## Ra$_3$AsAtI$_2$ (space group Pmmm)
r²SCAN results
formation energy: -1.7 eV per atom

## KPbCl3 (space group R-3)
r²SCAN+rVV10 results
highest vibration at Γ, without the longitudinal shift: 206 cm⁻¹
strongest Raman line between 120 and 400 cm⁻¹: 176 cm⁻¹
scattering efficiency of the strongest Raman line between 120 and 400 cm⁻¹: 94.1 10⁻⁹ per cm and steradian
scattering efficiency of all the Raman lines between 120 and 400 cm⁻¹, longitudinal ones aside: 306.2 10⁻⁹ per cm and steradian
share of the strongest Raman line between 120 and 400 cm⁻¹ in the spectrum's area: 20 %

## NiAgCu$_2$In$_2$ (space group P$\bar{6}$m2), at 3 GPa
rVV10 results
density of states within about 0.2 eV of the Fermi level: 0.317 states/eV per atom

## D022 NbAl$_3$ (space group I4/mmm), at 5 GPa
LDA results
density of states within about 0.2 eV of the Fermi level: 0.128 states/eV per atom

## Li$_4$Br$_3$Cl (space group I$\bar{4}$2m)
an optimally tuned hybrid (PBE-based, with a spin-orbit correction) results
theoretical excess of the least direct gap over the band gap, by the optimally tuned hybrid: 0.00 eV

## low quartz (SiO$_2$), under biaxial strain of -2.4% in the (0001) plane
PBEsol results
remark: without LO-TO splitting
highest zone-center phonon frequency: 1135 cm⁻¹
observed: unstrained SiO2 (P3221): highest zone-centre phonon = 1157 cm⁻¹ (1.5 K, infrared reflectivity fit)

## LuMoN$_3$ (space group Pna2$_1$)
HSE06 results
theoretical least direct gap: 2.18 eV

## TiSnS$_2$ (space group R$\bar{3}$m)
r²SCAN+rVV10 results
density: 4.58 g/cm³
energy above competing phases: 31 meV/atom
cohesive energy: 4.78 eV/atom
states at Fermi level: 0.56 per eV per atom

## HfTiSi$_2$O$_8$ (space group Cmmm), (2,2) superlattice
r²SCAN results
mean electron effective mass: 0.95 electron masses

## LaPtSb (space group P6$_3$mc)
r²SCAN+rVV10 results
bulk modulus: 97 GPa

## NaCuO$_2$ (space group C2/m)
r²SCAN+rVV10 results
density: 4.43 g/cm³
energy above competing phases: -87 meV/atom
cohesive energy: 3.93 eV/atom

## La2SmV3O12 (space group I41/amd)
a learned potential, at 300 K with vibrations, on a structure that the potential relaxed and DFT didn't results
volume at 300 K with vibrations by a learned potential: 14.77 Å³ per atom

## wurtzite BeO
PBEsol on HSE06 bands + spin-orbit coupling results
electron mobility at 300 K (mean over directions): 455.8 cm²/(V s)
electron mobility at 300 K (in the basal plane): 457.4 cm²/(V s)
electron mobility at 300 K (along c): 452.6 cm²/(V s)
electron mobility at 300 K (in the strained plane, on average): 457.4 cm²/(V s)
electron mobility at 300 K (normal to the strained plane): 452.6 cm²/(V s)

## KZnSb (space group P$\bar{6}$m2)
PET-MAD-S 1.6 (machine-learned potential) results
mean lattice thermal conductivity at 300 K: 4.295 W/(m K)
lattice thermal conductivity across the c axis at 300 K: 5.830 W/(m K)
lattice thermal conductivity along the c axis at 300 K: 1.225 W/(m K)
mean lattice thermal conductivity at 300 K with a single isotope of each element: 4.388 W/(m K)

## Al$_2$TeO$_6$ (space group P312)
r²SCAN+rVV10 results
volume: 10 Å³ per atom

## Tb$_2$Mg$_3$Si$_3$O$_{12}$ (space group Iba2)
r²SCAN results
density: 5.17 g/cm³

## NiGe2 (space group Cmce)
r²SCAN, for the best-conducting or the mean polarisation results
remark: above a zero of ε1 at 1.54 eV that is too damped to count
energy of the lowest plasmon for the best-conducting or the mean polarisation: 18.43 eV

## Hg$_3$(SCN)$_2$ (space group C2/m)
r²SCAN+D4 results
remark: without LO-TO splitting
highest zone-center phonon frequency: 2122 cm⁻¹

## Ti2O3(OH)2·2H2O (space group Fmm2)
HSE06 results
theoretical least direct gap: 4.81 eV

## SnS doped to 10^17.5 cm⁻³ with sodium and grown at 700 °C with the anion chemical potential a fraction 1 of the way from the anion-poor to the anion-rich limit
r²SCAN results
log10 of the holes per cm³: 20.41
log10 of the compensating charge per cm³: 15.05
supersaturation: -0.760 eV

## Y$_2$FeCrO$_6$ (space group P2$_1$/c)
r²SCAN+U results
theoretical band gap: 1.9 eV

## ε-FeSi (space group P2$_1$3), at 1.5 GPa
r²SCAN+rVV10 results
theoretical smallest direct gap: 0.339 eV
observed: FeSi (cubic FeSi (B20), P213) at ambient pressure: smallest direct gap = 0.07 eV (single crystal, 7 K, spectroscopic ellipsometry)

## NiCu (space group I4$_1$/amd)
PET-OMat-S (machine-learned potential) results
volume: 11 Å³ per atom

## monoclinic CaGe$_2$O$_5$
r²SCAN results
volume: 11 Å³ per atom
observed: CaGe2O5 (P1): volume = 11.28 Å³/atom (diffraction)